{"formula": "C18H10Cl2O2S2", "sg": "P-1", "case": "at 1.5 GPa", "xc": "GW (G0W0@HSE06)", "computed lowest direct bandgap [eV]": 3.020, "measured": "C18H10Cl2O2S2 (P-1) at ambient pressure: optical gap = 2.08 eV (295 K, optical spectroscopy)"}
{"formula": "lithium metastannate", "sg": "Cmmm, #65", "case": "uniaxial ε_[100] = +2.4%, ε⊥ = 0", "xc": "PBEsol", "computed lowest direct bandgap [eV]": 2.397}